DFT results

- AlB2-type MnB2 [P6/mmm]: GGA-PBEsol (remark: not the ground state) DOS within ~0.2 eV of E$_F$ 0.310 states/eV per atom, avg. Fermi velocity v$_F$ 4.936 10⁵ m/s, spin polarization around the Fermi energy -0.99 %, arithmetic mean of the Voigt and Reuss shear moduli 186.7 GPa, E$_{Hill}$ 459.8 GPa, single-crystal elastic constant C11 644.6 GPa
- D019 Fe$_3$Ga [P6$_3$/mmc], +3% biaxial (0001) strain at constant perpendicular cell length: GGA-PBEsol DOS within ~0.2 eV of E$_F$ 0.628 states/eV per atom, spin polarization around the Fermi energy -30.54 %, largest local magnetic moment (spin contribution) 2.235 μB, magnetocrystalline anisotropy energy (MAE, easy axis positive) -0.148 meV atom⁻¹, magnetocrystalline anisotropy constant K (K > 0 for an easy axis) -1.933 MJ/m³, element-resolved orbital moment for the most magnetic element 0.055 μB [lab value: unstrained Fe3Ga (Fm-3m): ordered moment 1.7 μB (for Fe)]
- Hf3ZrO2Te2 [P3m1]: LDA DOS within ~0.2 eV of E$_F$ 0.583 states/eV per atom
- Mo$_3$Al$_2$ [P4/mbm]: vdW-DF-cx DOS within ~0.2 eV of E$_F$ 0.839 states/eV per atom
- RuPdZnGa [F-43m]: GGA-PBEsol DOS within ~0.2 eV of E$_F$ 0.342 states/eV per atom, avg. Fermi velocity v$_F$ 6.292 10⁵ m/s, arithmetic mean of the Voigt and Reuss shear moduli 86.35 GPa, E$_{Hill}$ 226.2 GPa, single-crystal elastic constant C11 283.6 GPa, single-crystal elastic constant C12 155.9 GPa
- V$_5$Pd(100) slab [C2/m], 8.9 Å thick layer: r²SCAN+D3(BJ) DOS within ~0.2 eV of E$_F$ 0.971 states/eV per atom
- HfNi$_4$Cu [F-43m], in the TaNi$_4$Cu lattice: r²SCAN DOS within ~0.2 eV of E$_F$ 0.551 states/eV per atom, Drude ħω_p (rms average over x, y and z) 4.015 eV, ρ$_{0λ}$ averaged over transport directions 11.42 10⁻¹⁶ Ω m²
- TiRh [P4/mmm], +4.5% shear strain between [100] and [001]: LDA DOS within ~0.2 eV of E$_F$ 1.180 states/eV per atom, avg. Fermi velocity v$_F$ 3.654 10⁵ m/s, strain energy per atom 4.664 meV atom⁻¹, τ 2.624 GPa
- Cu$_2$AuAl [P4/mmm]: HSE12s DOS within ~0.2 eV of E$_F$ 0.230 states/eV per atom, avg. Fermi velocity v$_F$ 12.81 10⁵ m/s
- ZrZnAl$_2$ [P4/mmm]: OFR2 DOS within ~0.2 eV of E$_F$ 0.239 states/eV per atom, avg. Fermi velocity v$_F$ 8.402 10⁵ m/s
- ZrRuSn [P-62m], in the ZrRuAl lattice: HSE12 DOS within ~0.2 eV of E$_F$ 0.347 states/eV per atom, spin polarization around the Fermi energy 6.59 %, largest local magnetic moment (spin contribution) 0.438 μB
- W2Co3Ni3 [R32], +1.5% biaxial strain in the (0001) plane: GGA-PBEsol DOS within ~0.2 eV of E$_F$ 0.794 states/eV per atom, strain energy per atom 7.020 meV atom⁻¹, ⟨σ$_∥$⟩ (tension positive) 6.433 GPa
- Pd$_2$CuGa [P4/mmm], +0.8% equibiaxial strain in (001): HSE06 DOS within ~0.2 eV of E$_F$ 0.157 states/eV per atom, avg. Fermi velocity v$_F$ 7.502 10⁵ m/s, strain energy per atom 1.062 meV atom⁻¹, ⟨σ$_∥$⟩ (tension positive) 1.444 GPa
- Ti$_4$Mo [P2$_1$/m]: HSE06 DOS within ~0.2 eV of E$_F$ 0.703 states/eV per atom
- NbW$_4$ [C2/m]: r²SCAN+SOC DOS within ~0.2 eV of E$_F$ 0.363 states/eV per atom
- FeCu$_2$Al$_4$ [R-3m]: rMS-RPBEl DOS within ~0.2 eV of E$_F$ 0.330 states/eV per atom
- NbMoB2 [Pmc21]: HSE06 DOS within ~0.2 eV of E$_F$ 0.337 states/eV per atom
- BaGePdSi₂ (100) [I4mm], 4.4 Å film: GGA-PBEsol (remark: doubtful) DOS within ~0.2 eV of E$_F$ 0.537 states/eV per atom
- CuGaO2 [I-42d]: r²SCAN DOS within ~0.2 eV of E$_F$ 0.520 states/eV per atom, energy relative to the R-3m phase 177.1 meV atom⁻¹
- Hf$_2$As$_3$S [P4mm]: rev-vdW-DF2 DOS within ~0.2 eV of E$_F$ 0.188 states/eV per atom
- Ti2MoNbRu4 [P4/mmm]: rev-vdW-DF2 DOS within ~0.2 eV of E$_F$ 1.103 states/eV per atom
- Co$_2$Al$_3$ [P-3m1]: HSE06 DOS within ~0.2 eV of E$_F$ 0.506 states/eV per atom
- GeNi3Si2 [P4mm]: HSE06 DOS within ~0.2 eV of E$_F$ 0.398 states/eV per atom
- MoVC$_2$, (10-10)-oriented film, ~10 Å thick: r²SCAN DOS within ~0.2 eV of E$_F$ 0.572 states/eV per atom
- GeSbTe3 [R3m], sheet, 1 layer: r²SCAN (remark: doubtful) DOS within ~0.2 eV of E$_F$ 0.428 states/eV per atom
- HfZr$_2$MoN$_4$ [I4/mmm]: r²SCAN DOS within ~0.2 eV of E$_F$ 0.515 states/eV per atom
- In$_5$N$_3$As$_2$ [I4/mmm]: LAK DOS within ~0.2 eV of E$_F$ 0.368 states/eV per atom
- ordered CdGa$_{0.5}$Al$_{0.5}$ [C2/m]: GGA-PBEsol DOS within ~0.2 eV of E$_F$ 0.337 states/eV per atom, avg. Fermi velocity v$_F$ 12.57 10⁵ m/s
- Ca2AuGe2 [C2/m]: LDA DOS within ~0.2 eV of E$_F$ 0.299 states/eV per atom
- Pt5PdZn4 [P4/mmm]: revTPSS DOS within ~0.2 eV of E$_F$ 0.431 states/eV per atom
- Hf$_3$Se$_4$Te$_2$ [C2/m], -1.5% equibiaxial strain in (100): optB88-vdW DOS within ~0.2 eV of E$_F$ 0.126 states/eV per atom, strain energy per atom 3.283 meV atom⁻¹, ⟨σ$_∥$⟩ (tension positive) -1.130 GPa
- MgLu$_3$O [Pm-3m]: N12 DOS within ~0.2 eV of E$_F$ 0.534 states/eV per atom